First-principles data

At the GGA-PBEsol level, ordered Ti₀.₅Zr₀.₅C (I4₁/amd, no. 141) (remark: without LO-TO splitting) shows a highest Γ-point phonon frequency of 616 cm^-1.

According to r2SCAN+rVV10, Cs2AgNbS4 (Fddd) has a K0 of 19 GPa.

According to r2SCANh, Ba₂SrMoO₆ (P2₁/c, no. 14) has a magnetic moment per atom of 0.00 μ_B/atom.

According to r2SCAN+U+rVV10, Na₂MnF₅ (P1̄, no. 2) (remark: the magnetic order is undecided) has a magnetic moment per atom of 0.50 μ_B/atom.

At the GGA-PBE level, Lu₃Pt₅Al (P6̄2m, no. 189) shows an E_form of -1.18 eV per atom.

According to r²SCAN, MoAl₅ (R3̄c, no. 167) has a √⟨v_F²⟩ of 6.07 10⁵ m/s.

At the GGA-PBE level, V5Ga4 (P63/mcm) shows a D_calc of 6.97 g cm⁻³, a signed distance to the hull of all other phases (positive above) of 23 meV atom⁻¹, a cohesion energy of 4.34 eV per atom and a density of states at the Fermi energy of 0.51 per eV per atom.

At the PET-OMat-S+D3(BJ) (machine-learned potential) level, a sheet of SnGeSb4Te8 (Cm) (1 layer) shows a cleavage energy Ecl of 0.48 J/m2.

According to GGA-PBE, ordered CdS₀.₅Se₀.₅ (P4̄m2, no. 115) (-2.4% biaxial strain in (001), no Poisson relaxation) has a directional harmonic mean hole mass ⟨1/mh*⟩⁻¹ of 0.215 m_0, an energy difference ΔE with respect to the unstrained lattice of 11.79 meV atom⁻¹ and a mean in-plane stress (negative in compression) of -2.824 GPa.

At the r²SCAN level, HfRuPtSi₂ (I4̄m2, no. 119) shows an elastic modulus C33 of 380.1 GPa, an elastic modulus C44 of 76.14 GPa, a directionally averaged bare plasma frequency of 5.039 eV, an ωp (basal plane) of 4.408 eV, a c-axis Drude plasma frequency of 6.109 eV and a bulk resistivity × MFP, directional mean of 13.46 10⁻¹⁶ Ω m².

At the r²SCAN level, ordered Cd₀.₇₅Hg₀.₂₅S (Cm, no. 8) shows an electron effective mass m* of 0.12 m_0.

At the PET-OMat-S (machine-learned potential) level, rock-salt calcium sulfide (+0.8% (111) biaxial strain) shows an average lattice thermal conductivity at 300 K of 20.68 W m-1 K-1, a κ_lat ⊥ c at 300 K of 20.71 W m-1 K-1, a c-axis lattice thermal conductivity at 300 K of 20.62 W m-1 K-1 and a mean phonon thermal conductivity κph at 300 K, excluding phonon-isotope scattering of 22.02 W m-1 K-1.

At the HSE level, ordered In₀.₅Al₀.₅P (Pmc2₁, no. 26) shows a theoretical direct band gap of 2.41 eV. Experiment gives In0.5Al0.5P (zincblende random alloy, F-43m) a smallest direct gap of 2.6 eV (film, low-temperature optical absorption).

At the PBEsol+D3(BJ) level, rock-salt sodium bromide (Fm3̄m, no. 225) (P = 1 GPa) shows an average volume per atom of 23.7 A^3/atom. In the lab, NaBr (Fm-3m) at ambient pressure shows a volume of 26.64 Å³/atom (diffraction).

At the GGA-PBEsol level, rock-salt scandium arsenide (Fm3̄m, no. 225) shows a DOS near EF (about ±0.4 eV) of 0.151 states/eV per atom, a Hill shear modulus of 57.06 GPa, a Young's modulus (Voigt–Reuss–Hill average) of 142.2 GPa, an elastic modulus C11 of 213.4 GPa, an elastic modulus C12 of 33.29 GPa and an elastic modulus C44 of 41.68 GPa.

According to r2SCAN+U+rVV10, K₃Mo₂Cl₉ (potassium nonachlorodimolybdate(III)) (P6₃/m, no. 176) has an average volume per atom of 26.5 A^3/atom. As measured, it has a volume of 25.91 Å³/atom (diffraction).